{"formula": "A15 Ti3Ir", "xc": "WC", "DOS within ~0.4 eV of E_F [states/eV per atom]": 1.331}
{"formula": "Ti2CN", "sg": "P4/mmm", "xc": "LDA", "DOS within ~0.4 eV of E_F [states/eV per atom]": 0.302, "mixing enthalpy with respect to Fm-3m TiC and Fm-3m TiN [meV atom⁻¹]": -34.21}
{"formula": "rhombohedral Ta2N", "sg": "R-3m", "xc": "PBEsol", "DOS within ~0.4 eV of E_F [states/eV per atom]": 0.581}
{"formula": "Si3C", "sg": "P-4m2", "case": "P substituting for Si (next to 2 C), 1 in 24", "xc": "WC", "DOS within ~0.4 eV of E_F [states/eV per atom]": 0.122}
{"formula": "orthorhombic Hf2CSi", "sg": "Imm2", "case": "Sn substitutional on Si, Sn doping level: 25%", "xc": "WC", "DOS within ~0.4 eV of E_F [states/eV per atom]": 0.624}
{"formula": "pyrite-type AuSb2", "case": "Bi substitutional on Sb, Bi doping level: 12.5%", "xc": "BLYP", "DOS within ~0.4 eV of E_F [states/eV per atom]": 0.433}
{"formula": "tetragonal La4PbSb2", "sg": "I-42d", "case": "+2.4% (001) biaxial strain, out-of-plane dimension fixed", "xc": "PBE", "remark": "doubtful: the average over energy may be far from the value at the Fermi level itself, and can even change the other way", "DOS within ~0.4 eV of E_F [states/eV per atom]": 0.905}
{"formula": "cubic K3Ba", "sg": "Fm-3m", "xc": "LDA", "DOS within ~0.4 eV of E_F [states/eV per atom]": 1.153, "ΔE_mix vs. Im-3m K and Im-3m Ba [meV atom⁻¹]": 132.5}
{"formula": "Cu9InSnSb", "sg": "P4mm", "case": "on the lattice of Ag9InSnSb", "xc": "PBE+D3(BJ)", "DOS within ~0.4 eV of E_F [states/eV per atom]": 0.327}
{"formula": "α-MoB2", "sg": "P6/mmm", "xc": "rSCAN", "DOS within ~0.4 eV of E_F [states/eV per atom]": 0.470}
{"formula": "orthorhombic TiSe", "sg": "Pnma", "xc": "PBE", "remark": "doubtful: the average over energy may be far from the value at the Fermi level itself, and can even change the other way", "DOS within ~0.4 eV of E_F [states/eV per atom]": 0.616}
{"formula": "ZrTi2Cr2N5", "sg": "R3m", "xc": "r2SCAN", "DOS within ~0.4 eV of E_F [states/eV per atom]": 0.252, "near-E_F spin polarization [%]": -16.40, "largest local magnetic moment (spin contribution) [Bohr magnetons]": 2.253}
{"formula": "hexagonal close-packed Ti", "xc": "LDA", "DOS within ~0.4 eV of E_F [states/eV per atom]": 1.220}
{"formula": "cubic AgPb", "sg": "Pm-3m", "xc": "LAK", "DOS within ~0.4 eV of E_F [states/eV per atom]": 0.370}
{"formula": "cubic spinel CuRh2O4", "xc": "r2SCAN", "DOS within ~0.4 eV of E_F [states/eV per atom]": 0.567, "near-E_F spin polarization [%]": -56.98, "largest local magnetic moment (spin contribution) [Bohr magnetons]": 0.374, "experiment": "CuRh2O4 (I41/amd): ordered moment 0.56 μB (for Cu, reduced by quantum fluctuations, at 4 K, by neutron diffraction, on a powder)"}
{"formula": "hexagonal Zr3Al3C5", "sg": "P6_3/mmc", "case": "under biaxial strain of +2% in the (0001) plane", "xc": "LDA", "DOS within ~0.4 eV of E_F [states/eV per atom]": 0.101}